1. Ni₂Ca₃ [Cmmm, #65]: r²SCAN elastic constant (C11) 68.9 GPa, elastic constant (C12) 22.3 GPa, elastic constant (C13) 18.5 GPa, elastic constant (C22) 41.5 GPa, elastic constant (C23) 26.8 GPa, elastic constant (C33) 58.8 GPa
2. β-Ge3N4 [P63/m], (10-10) surface, ending in Ge over N, from the bulk band edges: HSE surface electron affinity 2.83 eV
3. In₂Sr₃P₄ [Pnnm, #58], absolute temperature 300 K: r2SCAN+rVV10 lattice thermal conductivity within one 100 nm grain (a) 1.4 W/(m K), lattice thermal conductivity within one 100 nm grain (b) 1.4 W/(m K), lattice thermal conductivity within one 100 nm grain (c) 3.1 W/(m K)
4. TlRhC₂O₆ [R3̄, #148]: HSE calculated band gap 3.58 eV
5. NaScCr₂O₈·2H₂O [C2/c, #15]: r²SCAN electrons per atom (filled shells, Sc 3d) 1.1, band centre from the valence band top (filled shells, Sc 3d) -2.84 eV, electrons per atom (filled shells, Cr 3d) 3.9, band centre from the valence band top (filled shells, Cr 3d) -3.45 eV, electrons per atom (filled shells, O 2p) 4.8, band centre from the valence band top (filled shells, O 2p) -2.12 eV
6. cubic germanium telluride: r2SCAN+rVV10 shear modulus 48 GPa, Young's modulus 111 GPa [experiment: GeTe (R3m): shear modulus 20 GPa (resonant ultrasound spectroscopy at room temperature), Young's modulus 50.9 GPa (resonant ultrasound spectroscopy at room temperature)]
7. CoSr₂O₄ [Cmce, #64]: r2SCAN+U shifted to the HSE06 gap refractive index at long wavelengths 2.59, electronic permittivity 6.70, refractive index at 589 nm 4.14, birefringence at long wavelengths 0.246, birefringence at 589 nm 1.923, onset of direct absorption at 1 per μm 1.96 eV
8. Ga₂ZnAgCa [I4̄m2, #119]: r²SCAN elastic constant (C11) 101 GPa, elastic constant (C12) 35.3 GPa, elastic constant (C13) 57.7 GPa, elastic constant (C33) 106 GPa, elastic constant (C44) 29.4 GPa, elastic constant (C66) 23.3 GPa
9. hexagonal sodium carbonate: HSE lattice constant a 5.218 Å, lattice constant c 6.281 Å, density 2.376 g/cm³, mean distance to the nearest neighbour 1.680 Å, shortest distance from Na to its first shell of neighbours 2.338 Å, longest distance from Na to its first shell of neighbours 2.619 Å [experiment: a = 5.22, c = 6.75 Å (α, Na2SO4(I) type, high-temperature hexagonal phase); Na2CO3 (natrite, C2/m): density 2.55 g/cm³]
10. CoSb3 [Im-3]: r²SCAN energy of formation -0.14 eV per atom [experiment: formation enthalpy -67 kJ/mol (skutterudite)]
11. Fr₂CuCr₄O₁₄·2H₂O [P1̄, #2]: r2SCAN+U Curie Weiss temperature 0.12 K
12. Fe₃Ti₂Ge₂ [R3m, #160]: r²SCAN sunlight absorbed by an opaque piece 47 %, daylight through a 10 nm film 19 %, width of hyperbolic range 0.00 eV, mean interband ε2 from 800 to 2500 nm 33
13. RuPtSr₂O₆ [C2/m, #12]: r²SCAN energy of formation -1.84 eV per atom
14. InFeZnO₄ [P2/m, #10]: r2SCAN+U largest atomic moment 3.84 μB, magnetisation 0.00 T, lead of parallel spins over the best other order -114.3 meV per magnetic atom
15. Cu4Al [P213], -2% biaxial strain in the (110) plane: GGA-PBEsol energy relative to the unstrained cell 7.358 meV/atom, mean in-plane stress, positive in tension -4.838 GPa
16. Ni₉MnGe₂ [P4/mmm, #123]: r²SCAN unscreened plasma energy of free electrons 3.15 eV, least unscreened plasma energy over polarisations 3.05 eV, lowest plasmon 17.29 eV, plasmonic quality −ε1/ε2 at 633 nm 0.39, sunlight absorbed by an opaque piece 35 %, daylight through a 10 nm film 19 %
17. Pb₂CaRa₃O₆ [P3̄m1, #164]: r²SCAN calculated band gap 2.60 eV
18. WMg₃N₃ [Cmcm, #63]: r²SCAN states at the Fermi level 0.037 per eV per atom
19. SnAu₁₁Sr [C2/m, #12]: r²SCAN permittivity at 633 nm (ε1) -13, permittivity at 633 nm (ε2) 14
20. Sr2Ca2Mg3 [Cmmm]: r²SCAN states at the Fermi level 0.79 per eV per atom
21. PtBa₅ [Pmma, #51]: r²SCAN resistivity times mean free path along worst axis 97.6 ×10⁻¹⁶ Ω m², spin polarisation of current 18 %
22. LaTiO3 [R-3c]: HSE calculated band gap 1.91 eV [experiment: LaTiO3 (phase not stated): band gap 0.2 eV (antiferromagnetic insulating state, below 125 K)]
23. AgMg₂Ba [R3m, #160]: r²SCAN plasma frequency 4.30 eV, rms Fermi velocity 6.28 ×10⁵ m/s, resistivity times mean free path 19.1 ×10⁻¹⁶ Ω m², lowest plasma frequency 2.82 eV, highest plasma frequency 4.88 eV, resistivity times mean free path along best axis 15.9 ×10⁻¹⁶ Ω m²
24. ZnPb₃S₃Se [P3m1, #156]: r²SCAN (remark: without LO-TO splitting) top optical phonon 294 cm⁻¹